crystal  space group  system  experimental value  functional  remark  result
Sc2Co5B4  Fmmm  -  -  DFT (r2SCAN)  -  Sc 3d electron count per atom (filled states) 1.8; EF-referenced center of mass of the occupied Sc 3d partial DOS -2.70 eV; Co 3d electron count per atom (filled states) 7.9; EF-referenced center of mass of the occupied Co 3d partial DOS -2.55 eV; B 2p electron count per atom (filled states) 2.7; EF-referenced center of mass of the occupied B 2p partial DOS -4.23 eV
Magnéli phase V₄O₇  -  -  a = 5.504 Å (four-circle X-ray diffraction, on the paper's own axes)  optB88-vdW  -  unit-cell parameter a 5.530 Å; b 6.786 Å; c lattice constant 7.023 Å; α 64.43 deg; crystallographic angle β 70.68 deg; γ 75.24 deg
Rb₃CoF₆  C2/m, #12  -  -  r2SCAN+U  has imaginary modes  phonon ω_min (imaginary modes negative) -37 cm⁻¹; maximum phonon frequency 536 cm⁻¹; maximum longitudinal phonon frequency at the Gamma point 536 cm⁻¹
Sc5Sb4Se  I4/m  on the lattice of Sc5As4Se  -  DFT (r2SCAN)  -  mean density of states in a window of roughly ±0.2 eV centred on EF 0.224 states/eV per atom
Gd₃CuSnS₇  P6₃, #173  -  -  DFT (r2SCAN)  -  root mean square atomic displacement (S, ∥ c, 298 K) 0.103 Å; rms displacement of S perpendicular to c at 298 K 0.094 Å
Sc₄Ir₇Si₆  Im-3m, #229  -  -  DFT (r2SCAN)  -  theoretical bandgap 0.00 eV
high-temperature Y(BH₄)₃  -  Zr-on-Y substitution  -  r2SCAN with HSE06 band edges  further charges may be stable  number of unpaired electrons (q = +1) 0.00; number of unpaired electrons (q = 0) 1; number of unpaired electrons (q = -1) 2
Ag₄Al₅  I4/mmm, #139  (100) face, film 17.1 angstroms in thickness  -  MGGAC  doubtful  mean density of states in a window of roughly ±0.2 eV centred on EF 0.347 states/eV per atom
wurtzite MgS  P63mc  -  MgS (Fm-3m): density 2.7 g/cm³, cohesive energy 4.04 eV per atom (with the zero-point energy taken out)  DFT (r2SCAN)  -  mass per unit volume 2.06 g/cm^3; decomposition energy (negative if stable) 23 meV/atom; E_coh per atom 3.99 eV per atom
CsRbTiTe₃  C2/m, #12  -  -  r2SCAN+rVV10 shifted to the HSE06 gap  -  theoretical onset–gap separation (E_onset − E_gap) 0.27 eV; threshold energy for direct absorption of 10 per micrometer 2.42 eV; optical absorption coefficient for vertical transitions at a wavelength of 589 nm 4.2 per μm; ideal solar cell efficiency for a 0.5 μm thick absorber with direct absorption only 24.7 %
β-Si₃N₄  -  complex of a N vacancy and an O-on-N substitution  -  hybrid DFT (HSE06)  the host may rearrange around O_N–v_N(-4); O_N–v_N(-4) may not be converged  total magnetic moment in charge state -4 0 μB
TlAuThTe3  Cmcm  -  -  r2SCAN+rVV10  -  E above hull 0.0 meV/atom; E_coh per atom 4.21 eV per atom; mass per unit volume 8.78 g/cm^3; DFT+SOC formation energy -0.842 eV per atom
Ruddlesden-Popper Ca₂MnO₄  I4₁/acd, #142  -  ordered moment 2.6 μB (for Mn, 1.5 K, neutron powder diffraction)  DFT (r2SCAN)  -  largest local moment 2.38 μB; saturation magnetic polarisation Js 0.00 T; ferromagnetic stabilization energy relative to the lowest competing magnetic order -48.2 meV per magnetic atom
BiSe₂  P-1, #2  -  -  SCAN+rVV10  -  ΔHf -0.21 eV per atom
SbSe  P-3m1, #164  -  -  hybrid DFT (HSE06)  -  theoretical SOC-corrected band gap 0.00 eV
BaMnO₂Br  Cmcm, #63  -  -  r2SCAN+SOC  -  magnetocrystalline anisotropy coefficient 0.84 MJ/m³; E_MAE 0.58 meV per magnetic atom
In2Ga4Bi  P2/m  -  -  DFT (r2SCAN)  -  L* value 95; a* coordinate in CIELAB color space 0.00; CIE 1976 b* coordinate 0.00; colour coordinate C* (CIELAB) 0.00
Ti₆Rh₅Zn  C2/m, #12  -  -  DFT (r2SCAN)  -  Ti 3d partial density of states at the Fermi level per eV per Ti atom 0.88; Rh 4d partial density of states at the Fermi level per eV per Rh atom 0.25; Zn 3d partial density of states at the Fermi level per eV per Zn atom 0.028
Cr₂O₃F  Imma, #74  -  -  r2SCAN+U  -  magnetic moment 0.83 μB per atom
Rb₂HgSnSe₄  I-42m, #121  -  -  SevenNet-l3i5 (machine-learned potential)  -  average volume per atom 32.6 Å³/atom
LaScS₂  R-3m, #166  -  -  DFT (r2SCAN)  -  average volume per atom 21.3 Å³/atom
CuCoCr₄S₈  F-43m, #216  -  -  DFT (r2SCAN)  -  Cu 3d partial density of states at the Fermi level per eV per Cu atom 0.72; Co 3d partial density of states at the Fermi level per eV per Co atom 1.23; Cr 3d partial density of states at the Fermi level per eV per Cr atom 0.36; S 3p partial density of states at the Fermi level per eV per S atom 0.43
spinel HgCr₂O₄  -  -  density 7540 kg/m³, or 7.54 g/cm³ (cubic F)  r2SCAN+U  -  mass per unit volume 7.44 g/cm^3; decomposition energy (negative if stable) 9 meV/atom
TaPtGa  F-43m, #216  Ga vacancy, Δμ at the growth limit of lowest defect ΔHf  -  r2SCAN with HSE06 band edges  further charges may be stable  energy of formation for net charge +3 with the electron chemical potential at the VBM 3.01 eV; energy of formation for net charge -1 with the electron chemical potential at the VBM 4.40 eV; energy of formation for net charge -2 with the electron chemical potential at the VBM 5.43 eV; energy of formation for net charge -3 with the electron chemical potential at the VBM 6.54 eV
MgZn₆Ga₁₂  R-3, #148  -  -  DFT (r2SCAN)  -  plasma energy 5.64 eV; root mean square (RMS) electron velocity on the Fermi surface 8.31 ×10⁵ m/s; λ × ρ0 13.6 ×10⁻¹⁶ Ω m²; minimum unscreened plasma frequency 5.51 eV; plasma frequency along the direction where it is highest 5.70 eV; figure of merit ρλ along the optimal transport axis 13.4 ×10⁻¹⁶ Ω m²
Pd₁₃Cu₂  P-1, #2  -  -  DFT (r2SCAN)  -  saturation magnetic polarisation Js 0.23 T; spin polarization at EF -63 %
Y₃IrO₆  R-3, #148  (0001) face  -  DFT (r2SCAN)  -  workfunction 4.72 eV
CuMg₂GaS₄  I-42m, #121  H interstitial  -  r2SCAN with HSE06 band edges  -  zero-phonon transition energy for hole capture by the q = 0 defect 1.55 eV; relaxation energy E_rel (hole capture, initial charge 0) 1.10 eV
K2NaO(NO2)  I4cm  -  -  DFT (r2SCAN)  -  energy offset between the first and second valence bands 0.00 eV
Ba2Mn2Sb2O  P63/mmc  at 300 K  -  r2SCAN+rVV10  -  phonon frequency below which 50% of the heat is carried 53 cm⁻¹; phonon frequency below which 90% of the heat is carried 93 cm⁻¹
La5GeSe4  I4/m  -  -  r2SCAN+rVV10  -  optical reflectivity R at 450 nm 24 %; optical reflectivity R at 550 nm 25 %; optical reflectivity R at 633 nm 27 %; optical reflectivity R at 650 nm 28 %
LaFePdSb₂  P2₁/m, #11  -  -  DFT (r2SCAN)  -  electric field gradient Vzz at Pd 1.53 ×10²¹ V/m²; EFG asymmetry (Pd) 0.05; absolute value of the nuclear quadrupole coupling constant of palladium 24.4 MHz; highest ν_NQR(Pd) 7.31 MHz